Computed values

At the r²SCAN level, Ca3Ag3In8 (Immm) shows a ΔHf of -0.39 eV per atom. At the r²SCAN level, Cs4Ag3CaF12 (Im-3m) shows a ΔHf of -2.47 eV per atom. At the r²SCAN level, BaHfF6 (R-3m) shows a ΔHf of -4.16 eV per atom. At the r²SCAN+rVV10 level, GdYH2Br4 (P-6m2) shows a ΔHf of -1.75 eV per atom. At the optB88-vdW level, CeB6 (Pm-3m) shows a ΔHf of -0.53 eV per atom. Measurements on it find a formation enthalpy of -351.6 kJ/mol, or -0.5206 eV/atom (298 K). At the r²SCAN level, B2 TiCo (Pm-3m) (no spin) shows a ΔHf of -0.25 eV per atom. When TiCo (Pm-3m) is measured, the formation enthalpy is -82.6 kJ/mol (298 K, direct synthesis calorimetry). According to r²SCAN+rVV10, K2Sc2Bi2Se (I4/mmm) has a ΔHf of -1.03 eV per atom. At the r²SCAN+rVV10+SOC level, chalcopyrite CuGaS2 (I-42d) shows a ΔHf of -0.77 eV per atom. At the r²SCAN+rVV10 level, Y8Bi3Sb3 (C2) shows a ΔHf of -1.08 eV per atom. At the r²SCAN+rVV10 level, Ra3V2S8 (R-3m) shows a ΔHf of -1.69 eV per atom. According to r²SCAN, Sr2CePaN4 (P2/m) has a ΔHf of -1.53 eV per atom. At the r²SCAN level, NbCu2Zn (P4/mmm) shows a ΔHf of -0.03 eV per atom. According to rev-vdW-DF2, Pd2Ga (Pnma) has a ΔHf of -0.62 eV per atom. Experiment gives Pd2Ga (Pnma) a formation enthalpy of -193.2 kJ/mol (powder, direct synthesis calorimetry). At the r²SCAN+rVV10 level, Ca2BiSb2 (Immm) shows a ΔHf of -0.83 eV per atom. At the GGA-PBEsol level, TiWIrCu (Pm) shows a ΔHf of -0.15 eV per atom. According to r²SCAN, ordered Hf0.25Zr0.75O2 (I-42m) has a ΔHf of -3.73 eV per atom. At the rev-vdW-DF2 level, GeAsSe (C2/m) shows a ΔHf of -0.10 eV per atom. According to r²SCAN, Ba3AlSn3 (C2/m) has a ΔHf of -0.70 eV per atom. At the HSE level, MgCdZn (Imma) shows a ΔHf of -0.04 eV per atom. According to PET-OMat-S (machine-learned potential), MnNiSn4 (P4/mmm) (remark: not the ground state) has a ΔHf of 0.01 eV per atom. According to AM05, SrPdSi3 (I4mm) has a ΔHf of -0.62 eV per atom. At the HSE level, ordered Hf1.5Zr0.5CN (P-6m2) shows a ΔHf of -1.29 eV per atom. According to RPA@r²SCAN, CaBePH (P3m1) has a ΔHf of -0.87 eV per atom. At the HSE level, AgAl3 (Cmcm) shows a ΔHf of 0.01 eV per atom. At the rSCAN level, MgCuPd2 (P4/mmm) (remark: doubtful: it includes the strain energy of another functional's geometry) shows a ΔHf of -0.49 eV per atom. According to r²SCAN, RbK2YV2O8 (P-3m1) has a ΔHf of -2.81 eV per atom. According to r²SCAN, ZrB3 (P-31m) has a ΔHf of -0.70 eV per atom. At the r²SCAN+rVV10 level, Ba2SiAs2 (P21/c) shows a ΔHf of -1.13 eV per atom. According to r²SCAN, CaRuO3 (Pnma) has a ΔHf of -2.08 eV per atom. According to r²SCAN, Fe4Pt2Pd2Ni (C2/m) has a ΔHf of -0.18 eV per atom. At the r²SCAN level, Y3Sb (P4_2/n) shows a ΔHf of -0.72 eV per atom. At the r²SCAN level, Mg2CoB6 (Pbam) shows a ΔHf of -0.24 eV per atom.